Simulation summary

We ran HSE06 on the mercury ruthenium chloride HgRuCl<sub>6</sub> (space group C2/m, monoclinic) and found that its computed band gap is 2.06 eV.

We ran r2SCAN+rVV10 on a (0 0 1) slab of gold bismuth arsenide AuBiAs (space group P2<sub>1</sub>3, cubic) (13.1 Å thin film) and found that its computed band gap is 0.00 eV.

We ran HSE06 on full-Heusler FeRh<sub>2</sub>Sn (space group Fm-3m, cubic) and found that its computed band gap is 0.00 eV.

We ran r2SCAN on Br<sub>2</sub>Cl<sub>4</sub>Rb<sub>2</sub>Zr (space group I4/mmm, tetragonal) and found that its computed band gap is 3.52 eV. Measurements on Br2Cl4Rb2Zr (alloy, Fm-3m) find an optical gap of 3.78 eV (optical band gap).

When cubic perovskite BaO<sub>3</sub>Ti is calculated with B3LYP, the computed band gap is 3.54 eV. In the lab, it shows a band gap of 3.41 eV (thermal gap from high-temperature equilibrium conductivity (above 600 C), conductivity minimum vs PO2).

When the potassium chromium hydride K<sub>3</sub>CrH<sub>7</sub> (space group Fmm2, orthorhombic) is calculated with HSE06, the computed band gap is 4.64 eV.

When Ba4B11O20F (space group Cmc21) (on the r2SCAN structure) is calculated with an optimally tuned hybrid with spin-orbit coupling, the computed band gap is 8.54 eV.

When Na2LiAsSe4 (space group I-4) is calculated with HSE06, the computed band gap is 1.80 eV.

When the tantalum oxide Ta<sub>2</sub>O<sub>5</sub> (space group Cmmm, orthorhombic) is calculated with r2SCAN, the computed band gap is 2.64 eV. In the lab, Ta2O5 (phase not stated) shows a band gap of 4.1 eV (approximate value).

We ran HSE06 on Al2CO (space group R-3m) and found that its computed band gap is 1.76 eV.

When Ba4MgPu3O12 (space group C2/m) is calculated with HSE06, the computed band gap is 2.30 eV.

We ran HSE12s on BrCl<sub>4</sub>IRb<sub>2</sub>Se (space group I4mm, tetragonal) and found that its computed band gap is 2.34 eV.

We ran r2SCAN on RhVO4 (space group Cmmm) and found that its computed band gap is 0.00 eV.

When CeCoSiH (space group P4/nmm) is calculated with r2SCAN, the computed band gap is 0.00 eV.

When alpha-Sb<sub>2</sub>Te<sub>3</sub> is calculated with r2SCAN+D4, the computed band gap is 0.33 eV. As measured, it has a band gap of 0.3 eV (tetradymite, 298 K).

When RbAl7O2N6 (space group Pnma) is calculated with HSE06, the computed band gap is 4.81 eV.

We ran HSE06 on intermetallic Nb<sub>2</sub>Co<sub>2</sub>Al (space group Immm, orthorhombic) and found that its computed band gap is 0.00 eV.

When the cesium rubidium tin phosphide CsRb<sub>4</sub>SnP<sub>3</sub> (space group P2<sub>1</sub>/c, monoclinic) is calculated with HSE06, the computed band gap is 1.50 eV.

We ran HSE06 on the indium neptunium bromide In<sub>2</sub>NpBr<sub>8</sub> (space group C2/m, monoclinic) and found that its computed band gap is 2.32 eV.

When a substitutionally disordered alloy of LuV<sub>x</sub>Co<sub>1−x</sub>O<sub>3</sub> (x = 0.25) (space group Pnma, orthorhombic) is calculated with HSE06, the computed band gap is 1.57 eV.

We ran AM05 on the magnesium mercury zinc telluride MgHg<sub>2</sub>Zn<sub>2</sub>Te<sub>5</sub> (space group R3m, rhombohedral) and found that its computed band gap is 0.42 eV.

We ran HSE06 on CGe<sub>3</sub>Si<sub>2</sub> (space group P3m1, trigonal) (-1% (10-10) biaxial strain) and found that its computed band gap is 0.00 eV.

When CuFe<sub>2</sub>O<sub>24</sub>P<sub>6</sub>Ti<sub>3</sub> (space group P1, triclinic) is calculated with HSE06, the computed band gap is 2.36 eV.

When CsO<sub>6</sub>OsTe (space group Imma, orthorhombic) is calculated with HSE06, the computed band gap is 1.86 eV.

When intermetallic ScTi<sub>3</sub>Ga<sub>4</sub> (space group Pmma, orthorhombic) is calculated with r2SCAN, the computed band gap is 0.00 eV.

We ran HSE06 on the sodium silver scandium chloride Na<sub>2</sub>AgScCl<sub>6</sub> (space group R3, rhombohedral) and found that its computed band gap is 4.58 eV.

When Cr2TaSe6 (space group C2/m) is calculated with HSE06, the computed band gap is 0.00 eV.

When Mg2CdZnS4 (space group P3m1) (P3m1 order with 40% unlike pairs) is calculated with r2SCANh, the computed band gap is 3.12 eV.

We ran HSE06 on AgClF (space group P4<sub>1</sub>, tetragonal) and found that its computed band gap is 1.69 eV.

We ran HSE06 on Cl<sub>2</sub>Cs<sub>2</sub>F<sub>4</sub>W (space group C2/m, monoclinic) and found that its computed band gap is 2.51 eV.

We ran DD-r2SCANH with spin-orbit coupling on PdIn2I8 (space group C2/m) and found that its computed band gap is 2.21 eV.

When C10H12Nd2O14 (space group P-1) is calculated with r2SCAN+rVV10 (remark: 4f levels left out), the computed band gap is 4.13 eV.